Computed values

| Formula | Theory | Mean atomic volume [Å^3/atom] | expt. |
|---|---|---|---|
| CrB-type calcium monosilicide | BLYP | 24.6 | volume = 24.22 Å³/atom (diffraction) |